La2NiCu2 [Cmcm], (010) surface / RPBE / RPBE molecular adsorption energy of N2: -0.89 eV
InCl3 [C2/m] / r²SCAN+rVV10 / B0: 17 GPa
SnCdTl2Cl6 [R-3] / r²SCAN+SOC / valence-band spin splitting Δv: 0.00 meV / valence-band linear Rashba/Dresselhaus spin-splitting coefficient: 0.00 eV Å / spin-splitting energy ΔE (CB): 0.00 meV / conduction-band spin-splitting constant α: 0.00 eV Å
Sr(111) on top of baddeleyite-structured HfO2(111) / r²SCAN+rVV10 (remark: this method failed its lab check) / work of separation W_sep: 1.02 J/m2 / Young's contact angle: 0 °
Pt6MnCr [P4/mmm] / PBEsol+SOC / net spin moment: 0.84 μB/atom
GaAg3Ca3 [P-1], Al_{Ga} defect, 1 in 4 / PBEsol / ΔE_sub: 0.28 eV
SnInAu6 [P4/mmm] / r²SCAN / ⟨V_Bader⟩(Au): 19.4 Å³ / ⟨V_Bader⟩(In): 15.4 Å³ / ⟨V_Bader⟩(Sn): 17.5 Å³
Pt2Nb [Immm], +1.6% biaxial strain in the (001) plane / r²SCAN / atomic volume: 16.1 Å^3/atom; vs experiment: unstrained Pt2Nb (Immm): volume = 15.60 Å³/atom (diffraction)
Al5InSrBa4 [P-6m2] / r²SCAN (remark: metallic, and in good metals electrons carry most of the heat) / ratio of bulk modulus to shear modulus: 1.72 / longitudinal sound velocity: 3.51 km/s / transverse sound velocity: 2.01 km/s / average sound speed v_avg: 2.23 km/s / Debye temperature θD: 208 K / κL,min: 0.41 W/m·K
PbGe2Br6 [C2/m] / optB86b-vdW (remark: doubtful: it includes the strain energy of another functional's geometry) / formation energy: -0.85 eV/atom
YAuSi [P63/mmc], on the lattice of YCuSi / HSE06 / D(E) averaged from about 0.2 eV below to about 0.2 eV above EF: 0.346 states/eV per atom / polycrystalline shear modulus in the Voigt-Reuss-Hill approximation: 79.31 GPa / Young's modulus E in the Hill approximation: 203.6 GPa / C11: 326.5 GPa / C12: 136.2 GPa / C13: 103.3 GPa
Ni2TiS3 [P21/m] / r²SCAN+rVV10 / electric field gradient Vzz at Ti: -2.50 ×10²¹ V/m² / titanium electric field gradient (EFG) asymmetry parameter: 0.62 / magnitude of the Ti quadrupole coupling constant: 14.9 MHz / max. NQR freq. (Ti): 3.07 MHz
GaCu2AgTe4 [I-42m] / SevenNet-0 (machine-learned potential) / C44: 9.83 GPa / polycrystalline Poisson's ratio ν (Hill average): 0.427 / polycrystalline longitudinal sound velocity: 3.065 km/s / vt (polycrystal): 1.094 km/s / θD^el: 121.2 K
GaAlFe6Si4 [P6/mmm] / HISS (remark: doubtful) / atomic volume: 14.1 Å^3/atom
VKF6 [R-3] / r²SCAN+SOC / valence-band spin splitting Δv: 0.00 meV / valence-band linear Rashba/Dresselhaus spin-splitting coefficient: 0.00 eV Å / spin-splitting energy ΔE (CB): 0.00 meV / conduction-band spin-splitting constant α: 0.00 eV Å
a-Sn0.5In0.3Ge0.2Ox / r²SCAN+rVV10 (remark: a learned potential made the glass) / average Z*(Ge): 3.58 e / average Z*(In): 3.40 e / average Z*(O): -2.03 e / average Z*(Sn): 4.07 e
C14H14N2O2S2 [P-1] / r²SCAN+rVV10 / E_above_hull: 210 meV atom⁻¹ / cohesive energy per atom: 4.89 eV/atom / density: 1.45 g cm⁻³
SnBeN2 [Pna2_1] / r²SCAN / rms vibrational amplitude of N in the a direction at 298 K: 0.065 Å / b-axis RMS displacement of N at 298 K: 0.064 Å / N c-axis RMS displacement at 298 K: 0.064 Å
S8O [Pca2_1] / r²SCAN+rVV10 / computed direct band gap: 2.54 eV
alpha-MoO3 [Pnma], Sb_{Mo} defect / r²SCAN+rVV10 with HSE06 band edges / (+2/+3) charge transition level above the VBM: 0.38 eV / (+2/+3) charge transition level below the CBM: 2.90 eV / (+1/+2) charge transition level above the VBM: 0.97 eV / (+1/+2) charge transition level below the CBM: 2.31 eV / (0/+1) charge transition level above the VBM: 1.07 eV / (0/+1) charge transition level below the CBM: 2.21 eV
Cu3SrO4 [Cmmm], (001) surface plane, half a layer of Sr termination above Cu3O4, from the bulk band edges / HSE06 / VBM depth below vacuum: 2.92 eV
La2MnPt3As4 [P-4m2], spins ferromagnetic / SCAN+rVV10 / formation energy: -1.12 eV/atom
Cu2HgSiSe2S2 [C2] / r²SCAN / highest thickness-shear piezoelectric coupling K²: 4.3 % / max. e31,f (clamped film): 0.52 C m⁻² / energy harvesting figure of merit in the optimum orientation: 2.1 GPa
SrBaO4 [C2/m], 1 + 1 superlattice / AM05 / atomic volume: 15.3 Å^3/atom
InCuS2 [Pna2_1], n-type carriers / r²SCAN+SOC (remark: The undoped crystal's own electrons and holes change the coefficient by 10 μV/K or more up to 10¹⁸ per cm³ at 600 K and up to 10¹⁹ at 900 K, and the second set's often at heavier doping and lower temperature too. Those values hang on the gap, and on giving electrons and holes the same relaxation time. r2SCAN usually makes a gap too narrow. HSE06 gives these bands a gap of 1.21 eV) / thermoelectric power at 900 K and a carrier density of 1e+18 cm⁻³: -190 μV K⁻¹ / thermoelectric power at 900 K and a carrier density of 1e+19 cm⁻³: -171 μV K⁻¹ / thermoelectric power at 900 K and a carrier density of 1e+20 cm⁻³: -73 μV K⁻¹
Ru5Sc3Si2 [P4/mbm] / r²SCAN / elastic constant C11: 271 GPa / elastic constant C12: 134 GPa / elastic constant C13: 117 GPa / elastic constant C33: 310 GPa / elastic constant C44: 86.3 GPa / elastic constant C66: 93.8 GPa
mariinskite (Cr2BeO4) / HSE06 / high-frequency relative permittivity: 4.46 / refractive index (RI): 2.11 / optical birefringence: 0.070 / sub-bandgap reflectance: 0.128 / electronic polarisability: 8.11 Å³ per formula unit
rock-salt NbC [Fm-3m] / r²SCAN / area-averaged γ of the equilibrium crystal shape (ECS): 1.54 J/m2 / Wulff area fraction of the main facet family: 100 % / flatness of the crystal's equilibrium form: 1 / equilibrium crystal shape (ECS) elongation: 1 / 5 nm particle formation energy: -0.475 eV/atom; vs experiment: mean surface energy = 2.35 J/m²
NiAgK2Br6 [I4/m] / r²SCAN+U+rVV10 / silver 4d density of states at the Fermi energy per eV per silver atom: 0.21 / nickel 3d density of states at the Fermi energy per eV per nickel atom: 0.029 / bromine 4p density of states at the Fermi energy per eV per bromine atom: 0.11
SnCdCl6 [R-3] / LDA / lowest zone-centre optic mode frequency (negative when imaginary): 64.84 cm^-1
TiCuBiO4 [Cmme] / r²SCAN+rVV10 / atomic volume: 13.7 Å^3/atom
Cd2SrRb2O4 [C2/m] / r²SCAN / E_above_hull: 0.0 meV atom⁻¹ / cohesive energy per atom: 3.51 eV/atom / density: 5.07 g cm⁻³